KO3Br (R3m): theory against experiment

Heat capacity at 300 K
- expt.: 104.9 J/(mol K) (heat capacity, trigonal, 298 K)
- expt.: 105.2 J/(mol K) (heat capacity, 298.15 K, evaluated compilation)
- expt.: 105 J/(mol K) (heat capacity, 298 K)
- calculated, DFT (PBEsol): 107.8 J/(K mol KO3Br)

Volume
- expt.: 16.95 Å³/atom (diffraction)
- calculated, DFT (PBE): 18.57 Å³/atom
- calculated, DFT (PBEsol): 16.65 Å³/atom
- calculated, DFT (r2SCAN): 16.91 Å³/atom
- calculated, MACE-MPA-0+D3(BJ) (machine-learned potential): 17.91 Å³/atom
- calculated, r²SCAN+D3(BJ): 16.41 Å³/atom
- calculated, PBEsol+D3(BJ): 15.76 Å³/atom
- calculated, SCAN: 16.42 Å³/atom
- calculated, PET-MAD-S 1.6 (machine-learned potential): 17.09 Å³/atom
- calculated, r²SCAN+D3(BJ)-ATM: 16.53 Å³/atom
- calculated, hybrid DFT (HSE06): 17.91 Å³/atom
- calculated, CHGNet 0.3.0 (machine-learned potential): 18.58 Å³/atom
- calculated, PBE+D3: 17.58 Å³/atom
- calculated, SevenNet-0+D3(BJ) (machine-learned potential): 17.27 Å³/atom
- calculated, DFT (LDA): 15.16 Å³/atom

Lattice constant a
- expt.: 6.015 Å (KBrO3 type)
- expt.: 6.02 Å (G0_7 type)
- expt.: 6.01 Å (295 K, powder X-ray diffraction)
- calculated, DFT (PBEsol): 5.927 Å
- calculated, DFT (r2SCAN): 5.954 Å
- calculated, DFT (PBE): 6.049 Å

Bulk modulus
- expt.: 18.8 GPa (powder, high-pressure X-ray diffraction)
- calculated, PET-OMAD-S (machine-learned potential): 17.95 GPa
- calculated, PET-OMat-S (machine-learned potential): 12.57 GPa
- calculated, DFT (r2SCAN): 22.4 GPa
- calculated, DFT (PBEsol): 21.06 GPa

Formation energy
- expt.: -360.2 kJ/mol, or -0.7466 eV/atom (formation enthalpy, 298 K)
- expt.: -84.3 kcal/mol, or -0.731 eV/atom (formation enthalpy)
- calculated, r²SCAN+rVV10: -0.718 eV/atom
- calculated, SevenNet-0+D3(BJ) (machine-learned potential): -0.819 eV/atom
- calculated, hybrid DFT (HSE06): -0.554 eV/atom
- calculated, DFT (PBE): -0.555 eV/atom
- calculated, PBE+D3: -0.687 eV/atom
- calculated, the RPA on formation and cohesion (on PBEsol's orbitals): -0.68 eV/atom
- calculated, MACE-MPA-0+D3(BJ) (machine-learned potential): -0.945 eV/atom
- calculated, DFT (PBEsol): -0.763 eV/atom
- calculated, PBE+D4: -0.589 eV/atom
- calculated, PBEsol+D3(BJ): -0.765 eV/atom
- calculated, LAK: -0.803 eV/atom
- calculated, SevenNet-l3i5 (machine-learned potential): -0.665 eV/atom
- calculated, SevenNet-0 (machine-learned potential): -0.707 eV/atom
- calculated, DFT (r2SCAN): -0.667 eV/atom

Entropy at 300 K
- expt.: 149.2 J/(mol K) (standard entropy, 298 K)
- expt.: 35.65 cal/(mol K) (standard entropy, 298 K)
- expt.: 149 J/(mol K) (standard entropy, 298 K)
- expt.: 149.1 J/(mol K) (standard entropy, trigonal, 298 K)
- calculated, DFT (PBEsol): 150.2 J/(K mol KO3Br)